Computed values

[r²SCAN] Zr₅Ge₄ (space group P4₁2₁2), at T = 300 K: third- to second-order force ratio F_3/F_2 in percent at classical thermal displacements = 13, percent 4-phonon contribution to τ⁻¹ of heat-carrying phonons = 4, wave-like tunneling share of κ_L in percent = 7
[r2SCAN with HSE06 band edges] Ni₂In/SiGe(001) (remark: this method failed its lab check): Φ_Bn = 0.74 eV, Φ_Bp = 0.30 eV
[r2SCAN and r2SCAN+rVV10] SnS (space group Cmcm) (remark: has imaginary modes): optical dielectric constant = 7.40, real part of the refractive index = 2.72, linear birefringence = 0.947, sub-bandgap reflectance = 0.214, α_el = 9.75 Å³ per formula unit, ω_LO,max = 314 cm⁻¹ [experiment: SnS (Pnma): electronic permittivity = 19 (single crystal, along b, 300 K, oscillator fit to polarised far-infrared reflectivity); SnS (orthorhombic): refractive index = 3.6 (single crystal, infrared, extrapolated to zero wavelength, excluding lattice and free-carrier parts, infrared reflection)]
[r²SCAN] Ca₄UN₄ (space group C2/m): average net Bader charge per Ca atom = 1.37 e, average net Bader charge per U atom = 2.31 e, average net Bader charge per N atom = -1.82 e
[HSE06] anosovite-type Ta₃N₅: calculated band-gap energy = 2.26 eV
[r2SCAN+rVV10] K₂InAs₂ (space group C2/m): ε_2 at 3 eV excluding the intraband (Drude) term = 11, ε_2 at 5 eV excluding the intraband (Drude) term = 8.2
[r²SCAN] Cu₄Zn₅CoS₁₀ (space group R3m): shear modulus = 26 GPa, modulus of elasticity in tension = 71 GPa
[PBEsol] Mg3Cd3Se5Te (space group P3m1), -2.4% uniaxial strain along [0001], other dimensions held: calculated band-gap energy = 0.57 eV
[r²SCAN] La₆MnGe₂S₁₄ (space group P3), at T = 600 K: frequency below which phonons contribute 50% of κ_L = 35 cm⁻¹, frequency below which phonons contribute 90% of κ_L = 65 cm⁻¹
[PET-MAD-S 1.6 (machine-learned potential)] Al₃B₂P₅ (space group R3m): formation enthalpy = -0.35 eV atom⁻¹
[HSE06] CaBr₂·H₂O (space group Pnma): calculated band-gap energy = 5.58 eV
[r2SCAN, from the optical spectrum] Sc₅SiS₄ (space group I4/m): intraband plasma frequency = 4.79 eV
[r2SCAN+rVV10] Cs₂Gd₂Bi₂S (space group I4/mmm): N(E_F) including spin-orbit coupling = 0.24 per eV per atom
[r²SCAN] NaEuAsS₄(120) (space group Ama2), terminated by a half layer of S, with a half layer of EuS₂, a half layer of S and As beneath: vertical relaxation of surface sulfur (negative towards the centre of the slab) = 0.01 angstrom
[HSE06+D3] BiSbS3 (space group Pnma): net magnetization = 0.00 μ_B/atom
[r²SCAN] Gd2Zn17 (space group R-3m): bare intraband plasma frequency ħω_p = 4.02 eV, smallest principal value of unscreened ħω_p = 3.97 eV, lowest-energy plasmon = 12.42 eV, localized surface plasmon resonance quality factor −ε_1/ε_2 at 633 nm = 0.00, solar absorptivity of the opaque material = 35 %, luminous transmittance T_lum for a 10 nm thin film = 14 %